Calculated properties

| Formula | Symmetry | System | Method | Remark | Result | experimental value |
|---|---|---|---|---|---|---|
| Ba<sub>3</sub>Sr<sub>4</sub>Au<sub>2</sub> | C2/m, No. 12 | - | DFT (r2SCAN) | - | states at Fermi level with spin-orbit coupling 0.76 per eV per atom | - |
| FeTc<sub>2</sub>O<sub>8</sub> | C2/m, No. 12 | - | r2SCAN+rVV10 | - | site moments (Fe) 3.59 μB; site moments (Tc) -0.06 μB | - |
| In4NAs3 | Amm2 | -2.25% biaxial strain in the (001) plane | hybrid DFT (HSE06) | - | energy relative to the unstrained cell 6.645 meV/atom; mean in-plane stress, positive in tension -1.939 GPa | - |
| Tl<sub>4</sub>Cu<sub>3</sub>F<sub>10</sub> | I4/mmm, No. 139 | - | r2SCAN+U | - | energy above hull 31 meV/atom; density 7.75 g/cm³; formation energy with spin-orbit coupling -1.859 eV/atom | - |
| La<sub>3</sub>TaS<sub>7</sub> | Cmcm, No. 63 | - | N12-SX | - | calculated smallest direct gap 2.196 eV | - |
| AuInSnS3 | Cmcm | - | DFT (r2SCAN) | has imaginary modes; without LO-TO splitting | top optical phonon 345 cm-1 | - |
| Ca2MgSb2 | P21/c | - | r2SCAN+rVV10 | - | electron density of states mass 1.2 m_e; effective density of conduction states at 300 K 3.5e+19 per cm³; distance to the next conduction band 0.00 eV; hole mass 0.37 m_e; hole density of states mass 0.49 m_e; effective density of valence states at 300 K 8.6e+18 per cm³ | - |
| aluminum orthovanadate | C222<sub>1</sub>, No. 20 | - | DFT (r2SCAN) | - | field gradient Vzz (Al) 0.013 ×10²¹ V/m²; field gradient's asymmetry (Al) 0.40; quadrupole coupling size (Al) 0.047 MHz; highest NQR line (Al) 0.014 MHz; field gradient Vzz (V) 0.109 ×10²¹ V/m²; field gradient's asymmetry (V) 0.62 | - |
| La<sub>2</sub>IrPt<sub>3</sub>As<sub>4</sub> | P-4m2, No. 115 | - | DFT (r2SCAN) | - | electrons per atom (filled shells, La 5d) 2.2; band centre from the Fermi level (filled shells, La 5d) -3.11 eV; electrons per atom (filled shells, La 4f) 0.2; band centre from the Fermi level (filled shells, La 4f) -2.08 eV; electrons per atom (filled shells, Ir 5d) 8.0; band centre from the Fermi level (filled shells, Ir 5d) -2.75 eV | - |
| Pd<sub>3</sub>Se<sub>2</sub> | R32, No. 155 | - | r2SCAN+rVV10 | - | net moment 0.00 μB/atom | - |
| SrPd<sub>3</sub>Ga<sub>9</sub> | C2/m, No. 12 | - | DFT (r2SCAN) | - | reflectance (450 nm) 66 %; reflectance (550 nm) 69 %; reflectance (633 nm) 69 %; reflectance (650 nm) 69 % | - |
| Ga<sub>4</sub>AlP<sub>3</sub>Sb<sub>2</sub> | Cm, No. 8 | neutral native gallium interstitial, calculated in a cell of 30 atoms | DFT (r2SCAN) | - | largest shift of a host atom 0.223 Å | - |
| LaCu<sub>2</sub>Al<sub>10</sub> | Fmmm, No. 69 | - | DFT (r2SCAN) | - | interband ε2 (3 eV) 15; interband ε2 (5 eV) 4.8 | - |
| fluorite-type lutetium dihydride | Fm-3m, No. 225 | - | r2SCAN+D4 | - | volume 10.2 Å³/atom | volume = 10.62 Å³/atom (diffraction) |
| La2Ir2Ag | Immm | - | DFT (r2SCAN) | - | colour CIELAB (L*) 74; colour CIELAB (a*) 1; colour CIELAB (b*) 0.00; colour CIELAB (C*) 1 | - |
| Sc<sub>2</sub>MnPd<sub>5</sub> | Pbam, No. 55 | - | DFT (r2SCAN) | - | states at the Fermi level 0.37 per eV per atom | - |
| Sc5Sb4As | I4/mmm | - | DFT (r2SCAN) | - | interband ε2 (0.5 eV) 6.9; interband ε2 (0.75 eV) 4.1; interband ε2 (1 eV) 13; interband ε2 (1.25 eV) 17; interband ε2 (1.5 eV) 17; interband ε2 (2 eV) 16 | - |
| C<sub>10</sub>H<sub>6</sub>CoN<sub>6</sub>NaO<sub>8</sub> | P-1, No. 2 | - | r2SCAN+rVV10 | - | quadrupole coupling size (Co) 19.5 MHz; highest NQR line (Co) 3.89 MHz | - |
| NaAgFeCl<sub>4</sub> | I2<sub>1</sub>2<sub>1</sub>2<sub>1</sub>, No. 24 | - | hybrid DFT (HSE06) | - | sizes of the largest moments within atomic spheres (Fe) 3.53 μB | - |
| BaCuIn3 | I4mm | - | DFT (r2SCAN) | - | reflectance (450 nm) 55 %; reflectance (550 nm) 52 %; reflectance (633 nm) 58 %; reflectance (650 nm) 59 % | - |
| Ag8Zn3In2 | P2/m | - | DFT (r2SCAN) | - | volume 17.9 Å³/atom | - |
| C<sub>9</sub>H<sub>13</sub>N<sub>4</sub>NdO<sub>9</sub> | P-1, No. 2 | - | r2SCAN+rVV10 | - | energy of formation -0.81 eV/atom | - |
| antifluorite Na<sub>2</sub>Te(110) deposited on cubic Ge(111), coincidence cell 3 | - | - | r2SCAN+rVV10 | - | work of separation 0.910 J/m²; shortest distance across 2.70 Å; interface dipole -1.51 eV | - |
| CdSb | Pbca | on the r2SCAN+rVV10 structure | LAK | - | calculated least direct gap 0.73 eV | - |